DFT results

According to PBEsol+SOC, MnPdS₃Se [Cm, no. 8] (under uniaxial strain of +1.6% in the [010] direction) has a calculated electronic band gap of 0.00 eV.
At the r2SCAN+rVV10 level, barium magnesium fluoride (BaMgF₄) [Cmcm, no. 63] shows a calculated electronic band gap of 8.20 eV. In the lab, BaMgF4 (Cmc21) shows an optical gap of 9.5 eV (absorption onset from transmission and excitation spectra).
According to r2SCAN, PdSi₂Y₆ [P6̄2m, no. 189] has a calculated electronic band gap of 0.00 eV.
At the optB88-vdW level, BrS₄Sb₂Sc [C2/m, no. 12] shows a calculated electronic band gap of 1.31 eV.
According to HSE06, N₃TaTi₂ [P31m, no. 157] has a calculated electronic band gap of 0.00 eV.
At the PBEsol level, a (110) slab of Fe₂MnNi₂Pd [P4/mmm, no. 123] (7.4 Å thick layer) shows a calculated electronic band gap of 0.00 eV.
According to r2SCAN+U, F₈NaNp₂ [C2/m, no. 12] has a calculated electronic band gap of 0.00 eV.
At the HSE06 level, ordered Ta₀.₂₅Nb₀.₇₅As [Cm, no. 8] shows a calculated electronic band gap of 0.00 eV.
At the HSE06 level, thallium tetrachlorogallate (TlGaCl₄) [Pnma, no. 62] shows a calculated electronic band gap of 5.48 eV.
At the DD-RSH-CAM level, Cl₄In₂RbTl [P2/m, no. 10] (under biaxial strain of +3.6% in the (010) plane, other dimensions fixed) shows a calculated electronic band gap of 4.06 eV.
At the HSE06 level, Co₃F₅O [P1̄, no. 2] shows a calculated electronic band gap of 2.45 eV.
At the r2SCAN+rVV10 level, tin selenohypodiphosphate (Sn₂P₂Se₆) [Pc, no. 7] shows a calculated electronic band gap of 1.63 eV. Measurements on it find a band gap of 2.0 eV (77 K).
At the HSE06 level, Zn16IrSi15O48 [P1] shows a calculated electronic band gap of 2.50 eV.
According to HSE06 with spin-orbit coupling, BiInTe [P3m1, no. 156] has a calculated electronic band gap of 0.00 eV.
According to PBEsol, As₂BaTi [P6₃/mmc, no. 194] (using the BaHfAs₂ cell parameters) has a calculated electronic band gap of 0.00 eV.
According to HSE06, AgAl [P4₂/mmc, no. 131] has a calculated electronic band gap of 0.00 eV.